First-principles data

Task: estimate the r2SCAN result for LiMnO2 in P2/c.
Answer: average volume per atom 9.1 Å³ per atom
Experiment gives LiMnO2 (Pmmn) a volume of 9.23 Å³/atom (diffraction).

Q: What does r2SCAN+rVV10 give for Mo1 S2 Se1 Te1 Ti1 in P3m1 (superlattice period 1 + 1)?
A: The average volume per atom is 21.1 Å³ per atom.

Q: What does r2SCAN+rVV10 give for As2 La1 Mn2 Nd1 Te2 in P3m1?
A: The average volume per atom is 28.7 Å³ per atom.

Task: estimate the PBEsol result for CoNi in Pm-3m.
Answer: average volume per atom 10.6 Å³ per atom

Task: estimate the r2SCAN result for Al2 Au8 Si1 in Immm.
Answer: average volume per atom 17.2 Å³ per atom

Task: estimate the r2SCAN result for rubidium tetratitanate (Rb<sub>2</sub>Ti<sub>4</sub>O<sub>9</sub>) in C2/m.
Answer: average volume per atom 13.9 Å³ per atom

Task: estimate the r2SCAN+rVV10 result for La4GeBiTe2 in P2/m.
Answer: average volume per atom 33.8 Å³ per atom

Task: estimate the r2SCAN result for a random solid solution of Sc<sub>0.733</sub>Np<sub>0.267</sub>N in Fm-3m.
Answer: average volume per atom 12.4 Å³ per atom

Q: What does HSE06 give for K2EuGeSe5 in P21/c?
A: The average volume per atom is 30.0 Å³ per atom.
Experimentally, it has a volume of 29.22 Å³/atom (167 K, diffraction).

Q: What does r2SCAN give for Ca2Ni4Ga3Sn in P-4m2?
A: The average volume per atom is 17.2 Å³ per atom.

Task: estimate the TM result for Au9 Li1 Pt2 in P-3m1.
Answer: average volume per atom 16.4 Å³ per atom

Q: What does r2SCAN give for Fe15 Pd1 in Pm-3m?
A: The average volume per atom is 12.0 Å³ per atom.

Q: What does r2SCAN+rVV10 give for Ag1 Ba1 Pu1 Te3 in Cmcm?
A: The average volume per atom is 32.9 Å³ per atom.

Q: What does r2SCAN give for F7 In1 K1 Tl1 in Amm2?
A: The average volume per atom is 15.8 Å³ per atom.

Task: estimate the mBEEF result for Pd1 Y1 in Cmcm.
Answer: average volume per atom 22.5 Å³ per atom

Q: What does MACE-MPA-0 (machine-learned potential) give for Ca1 Ga1 Ir2 Y1 in Imm2?
A: The average volume per atom is 20.5 Å³ per atom.

Task: estimate the r2SCAN result for ScPtCu in I4mm.
Answer: average volume per atom 15.9 Å³ per atom

Q: What does HSE06 give for silver (Ag) in Im-3m (at 2 GPa)?
A: The average volume per atom is 17.6 Å³ per atom.
When Ag (Fm-3m) at ambient pressure is measured, the volume is 17.06 Å³/atom (diffraction).

Q: What does HSE06 give for Mg4 Pb1 Se2 Te3 in C2/m?
A: The average volume per atom is 25.5 Å³ per atom.

Task: estimate the r2SCAN result for silicon ditelluride (SiTe<sub>2</sub>) in Ibam.
Answer: average volume per atom 37.6 Å³ per atom

Task: estimate the r2SCAN result for Mn1 U1 in Fd-3m.
Answer: average volume per atom 16.7 Å³ per atom

Task: estimate the r2SCAN result for In1 O2 Rb1 in R-3m.
Answer: average volume per atom 15.5 Å³ per atom

Task: estimate the r2SCAN result for Au1 Cu1 S4 in P2/c.
Answer: average volume per atom 19.1 Å³ per atom

Task: estimate the r2SCAN result for a random solid solution of InGaN (In content 88.3%) in P6<sub>3</sub>mc.
Answer: average volume per atom 15.0 Å³ per atom